{"compound": "ordered TiGe0.5Si1.5", "space_group": "Pmmn", "system": "at 600 K", "method": "DFT-r2SCAN", "3rd-order/2nd-order force ratio in percent for thermal displacements with classical statistics": 20, "four-phonon scattering as a percentage of all scattering of heat-carrying phonons": 12, "off-diagonal contribution to lattice thermal conductivity in percent": 4}
{"compound": "TiPd3Si3", "space_group": "C2/c", "method": "DFT-r2SCAN", "computed band-gap energy [eV]": 0.00}
{"compound": "Zr2PdSi2", "space_group": "Immm", "method": "MS1", "remark": "doubtful: it includes the strain energy of another functional's geometry", "formation energy [eV atom⁻¹]": -0.93}
{"compound": "Zr4C2Sb", "space_group": "Cmcm", "method": "DFT-r2SCAN", "ρλ product along the least favorable axis [×10⁻¹⁶ Ω m²]": 52.3}
{"compound": "Cd2GeTe4", "space_group": "I-4", "method": "r2SCAN+rVV10", "energy separation between the two highest valence bands [eV]": 0.00}
{"compound": "K2Zr(C2O4)3·2H2O", "space_group": "C2/c", "method": "r2SCAN+rVV10 shifted to the HSE06 gap", "refractive index along the b axis at 589 nm": 1.56, "refractive index at 589 nm for light polarized at 21° to a": 1.59, "refractive index (589 nm, 33° from c)": 1.68}
{"compound": "melt-quenched amorphous tantalum lanthanum aluminum oxide (Ta0.6La0.23Al0.17O2.1)", "method": "r2SCAN+rVV10", "remark": "a learned potential made the glass", "density (d) [g/cm³]": 6.998, "tensile modulus [GPa]": 91.725, "average cation coordination number": 6.036, "average bond length [Å]": 2.111, "energy of formation ΔE_f [eV atom⁻¹]": -3.249}
{"compound": "C16H12N8PdPtS4", "space_group": "C2/m", "method": "r2SCAN+rVV10 shifted to the HSE06 gap", "refractive index in the long-wavelength limit": 2.02, "high-frequency dielectric constant": 4.06, "589 nm refractive index": 2.26, "birefringence in the long-wavelength limit": 0.418, "birefringence (λ = 589 nm)": 0.612, "energy at which direct absorption first reaches 1 per micrometre [eV]": 2.30}
{"compound": "Sr3Au4Zn7", "space_group": "C2/m", "method": "DFT-r2SCAN", "ε′(633 nm)": -13, "Im(ε) at 633 nm": 15}
{"compound": "dinickel boride (110)/lead sulfide (100) stack, fit 2", "method": "r2SCAN+rVV10", "minimum distance across the interface d_min [Å]": 2.17, "dipole-induced potential shift at the interface [eV]": 0.812}
{"compound": "RbMg2In2Cl7", "space_group": "C2/m", "method": "r2SCAN+rVV10", "mean net atomic charge of Rb from Bader analysis [e]": 0.88, "mean net atomic charge of Mg from Bader analysis [e]": 1.74, "mean net atomic charge of In from Bader analysis [e]": 0.81, "mean net atomic charge of Cl from Bader analysis [e]": -0.85}
{"compound": "alpha-Si3N4", "space_group": "P31c", "method": "DFT-HSE06", "computed E_g^dir [eV]": 6.20, "observed": "optical gap = 5.6 eV (powder, diffuse reflectance edge)"}
{"compound": "WNbMo4", "space_group": "P-3m1", "method": "HISS", "wavenumber of the lowest-lying optical phonon at the Brillouin zone centre (negative if imaginary) [1/cm]": 178.8}
{"compound": "Ba3GaAlSi2", "space_group": "Imm2", "method": "DFT-r2SCAN", "cell volume per atom [A^3/atom]": 31.1}
{"compound": "ordered Ge0.75Si0.25", "space_group": "P3m1", "system": "N_Si center (site 1 of 4), 1 in 12", "method": "DFT (LDA)", "remark": "doubtful: it includes the strain energy of another functional's geometry", "ΔE_sub [eV]": 1.23}
{"compound": "CH4N2O", "space_group": "P21212", "method": "TASK", "electron band mass [m0]": 3.57}